At the r²SCAN level, AgBa$_2$Si (#38) shows a formation energy from the elements of -0.33 eV per atom. According to r2SCAN+rVV10, cubic BaF$_2$(111) with a tetragonal CuAlS$_2$(110) overlayer, fit 2 has a work per unit area to separate the interface into two free surfaces of 0.886 J m-2, a closest atomic contact across the interface of 1.73 Å and an interface dipole barrier of 2.03 eV. According to r2SCAN+U+rVV10, MoOF$_2$ (#71) has a Mo 4d PDOS at E$_F$ (states/eV/Mo atom) of 0.21, an O 2p PDOS at E$_F$ (states/eV/O atom) of 0.17 and a F 2p PDOS at E$_F$ (states/eV/F atom) of 0.008. According to r²SCAN, barium tungstate (BaWO$_4$) (#141) has a single-axis rms displacement u$_{rms}$ (Ba, 298 K) of 0.116 Å, a single-axis rms displacement u$_{rms}$ (W, 298 K) of 0.113 Å and a single-axis rms displacement u$_{rms}$ (O, 298 K) of 0.152 Å. At the r²SCAN level, Ca2Co2RhIr2B4 (Fmmm) shows a total magnetic moment per atom of 0.00 μB/atom. At the r²SCAN level, Zn$_2$Te$_2$O$_7$ (#1) shows a calculated minimum direct band gap with spin-orbit coupling of 2.36 eV. According to r²SCAN, Y2Sc5Ir3 (Cmc21) has a resistivity–mean free path product along the worst axis of 66.8 ×10⁻¹⁶ Ω m². At the r2SCAN with spin–orbit coupling level, electrons in RbZn2(BO3)Cl2 (R32) shows a S (600 K, doping 1e+18 cm⁻³) of -493 μV/K, a S (600 K, doping 1e+19 cm⁻³) of -298 μV/K and a S (600 K, doping 1e+20 cm⁻³) of -124 μV/K. When Ni2BaAs2O8 (R-3) is measured, the ordered moment is 2 μB (for Ni, 4.2 K, neutron diffraction). According to r2SCAN+rVV10, Ni$_2$BaAs$_2$O$_8$ (#148) has a largest local spin magnetic moment μ$_{spin}$ of 1.694 μ_B. At the r2SCAN+rVV10 level, a-SiCaON (31.7 at.% Si, 10 at.% Ca, 28 at.% O and 30.3 at.% N) (remark: a learned potential made the glass) shows an average Born dynamical charge of calcium of 2.42 e, an average Born dynamical charge of nitrogen of -2.27 e, an average Born dynamical charge of oxygen of -1.96 e and an average Born dynamical charge of silicon of 3.13 e. At the DD-RSH-CAM level, a F vacancy defect in BABF (BaAl(BO$_3$)F$_2$) (#190) (remark: further charges may be stable) shows a (0/+1) defect level above the top of the valence band of 8.01 eV, a donor ionization energy (0/+1) of 2.94 eV, an acceptor ionization energy (−1/0) of 8.34 eV and a (−1/0) defect level below the bottom of the conduction band of 2.61 eV. According to PBEsol, PdKCsCl$_4$ (#47) ((001) biaxial strain, ε = -1.5%) has an E$_{strained}$ − E$_{unstrained}$ of 1.228 meV atom⁻¹ and a mean biaxial stress (tension positive) of -0.418 GPa. According to r²SCAN, Rb2CdO2 (Pbcn) has a m*$_h$,∥c of 5.0 m0, a hole effective mass along the b axis of 8.3 m0 and an a-axis hole effective mass of 18 m0. According to r2SCAN+rVV10, NpMn$_2$Tl$_3$Se$_6$ (#12) has a site-resolved magnetic moment (Mn) of 4.22 μ_B and a site-resolved magnetic moment (Np) of 3.15 μ_B. At the HSE06 level, K2SnCl4·H2O (Pnma) shows a calculated direct band gap of 4.73 eV, a calculated electronic band gap E$_g$ with SOC included of 4.64 eV and a calculated minimum direct band gap with spin-orbit coupling of 4.67 eV. According to r2SCAN+U, Co$_3$MgLi$_4$O$_8$ (#12) has a first-neighbor distance r(Co–O) of 1.88 Å, a first-neighbor distance r(Mg–O) of 2.00 Å and a first-neighbor distance r(Li–O) of 2.03 Å.